Simulation summary

Compound, Symmetry, System, expt., Theory, Remark, Result
Cs1 Na8 Rb3, P3m1, -, -, r²SCAN, -, mean Bader charge (Cs) 0.49 e; mean Bader charge (Rb) 0.55 e
Mn2OsSi, Pmmm, "+2.4% biaxial strain in the (100) plane, other dimensions held", -, r²SCAN, "doubtful: the run may have ended in a false, metastable or unconverged electronic or spin state", lowest optical phonon at the zone centre (negative if imaginary) 63.08 cm⁻¹
Cs1 F1 O7 P2 Si1, P21, Ba dopant on a Cs site (BaCs), -, r2SCAN with HSE06 band edges, -, transition level above valence band (+1/-1) 5.15 eV; transition level below conduction band (+1/-1) 2.12 eV; transition level above valence band (-1/-3) 5.91 eV; transition level below conduction band (-1/-3) 1.36 eV
P3 Y1 Zr2, Immm, -, -, r²SCAN, -, permittivity at 633 nm (ε1) 3.4; permittivity at 633 nm (ε2) 7.0
Cu2 Hf1 Si2, I4/mmm, "Zn dopant on a Si site (ZnSi), 1 out of 10", -, LDA, -, density of states within about 0.4 eV of the Fermi level 0.215 states/eV per atom
Ca2 Ge3 Mg6, P-62m, -, -, r²SCAN, -, elastic constant (C11) 85.5 GPa; elastic constant (C12) 33.0 GPa; elastic constant (C13) 16.9 GPa; elastic constant (C33) 100 GPa; elastic constant (C44) 18.3 GPa
Be1 Hg1 Te2, I-42d, -, -, r2SCAN and r2SCAN+rVV10, -, highest polar longitudinal frequency 450 cm-1
Cu2AuGaSe4, I-42m, -, -, r²SCAN, -, interband ε2 (3 eV) 3.1; interband ε2 (5 eV) 7.8
Ga1 O6 Rh1 Zn3, R3m, positive charge carriers (holes), -, r2SCAN + spin-orbit coupling, "The undoped crystal's own electrons and holes change the coefficient by 10 μV/K or more up to 10¹⁸ per cm³ at 600 K and up to 10¹⁹ at 900 K, and the second set's often at heavier doping and lower temperature too. Those values, of which some even have their sign reversed, hang on the gap, and on giving electrons and holes the same relaxation time. r2SCAN usually makes a gap too narrow. HSE06 gives these bands a gap of 2.30 eV; The holes are so heavy that they may hop rather than move in bands, which the calculation assumes", Seebeck coefficient at 900 K (doping 1e+18 per cm³) -322 μV/K; Seebeck coefficient at 900 K (doping 1e+19 per cm³) 474 μV/K; Seebeck coefficient at 900 K (doping 1e+20 per cm³) 390 μV/K; Seebeck coefficient at 900 K (doping 1e+21 per cm³) 186 μV/K
Br6 Cd1 Rb1 Tl1, P312, -, -, r2SCAN+rVV10, -, energy of formation -1.04 eV per atom
Er1 I1 K2 O6, R-3m, -, -, HSE, 4f levels left out, calculated band gap 4.04 eV
Fe1 O3 Si1, C2/c, -, "Fe1 O3 Si1 (ferrosilite, orthorhombic, Pbca): density = 3.96 g/cm³", r2SCAN+U, -, energy above hull 3 meV/atom; density 3.93 g/cm³
BaAgPuO5, C2/c, -, -, r²SCAN, -, energy above hull 63 meV/atom; cohesive energy 5.04 eV/atom; density 6.73 g/cm³; formation energy with spin-orbit coupling -2.313 eV/atom
Mg7Ga5, C2/m, -, -, r²SCAN, -, states at the Fermi level per eV per atom of its element (Ga 4s) 0.11; states at the Fermi level per eV per atom of its element (Ga 4p) 0.41
Mg3HgO4, C2/m, -, -, LDA, -, energy of formation -2.15 eV per atom
VIBr3, Pmn21, -, -, r2SCAN+U+rVV10, -, energy above hull 183 meV/atom; density 3.90 g/cm³; formation energy with spin-orbit coupling -0.652 eV/atom
Au4 Yb1, I4/m, -, volume = 18.13 Å³/atom (diffraction), r²SCAN, -, volume 19.1 Å³ per atom
Mn2 O9 Sr3 U1, P-3m1, -, -, r2SCAN+U, -, magnetisation 0.47 T
Cu1 Mg1 Pd1 Zn1, F-43m, -, -, r²SCAN, -, bulk modulus 115 GPa
Mg3 Nb2 O8, C2/m, -, -, r²SCAN, -, bulk over shear modulus 2.07; longitudinal sound speed 6.79 km/s; transverse sound speed 3.68 km/s; mean sound speed 4.11 km/s; Debye temperature 538 K; minimum lattice thermal conductivity 1.5 W/(m K)
NbNiSi, Pnma, -, -, r²SCAN, -, permittivity at 633 nm (ε1) 6.8; permittivity at 633 nm (ε2) 22
Bi2 O6 Te1, Cmce, P = 3 GPa, -, GGA-PBEsol, -, hole mass (harmonic mean over directions) 3.380 m_e; median energy of the optical transitions 6.570 eV
K2NiF4-type Ca2GeO4, I4/mmm, "Ge on Ca's site, in the growth that favours it most", -, r2SCAN with HSE06 band edges, -, formation energy with Fermi level at valence band top (charge +1) 0.63 eV; formation energy with Fermi level at valence band top (charge 0) 2.33 eV
Al4 Pt1 Si1, R-3m, -, -, r²SCAN, -, calculated band gap 0.00 eV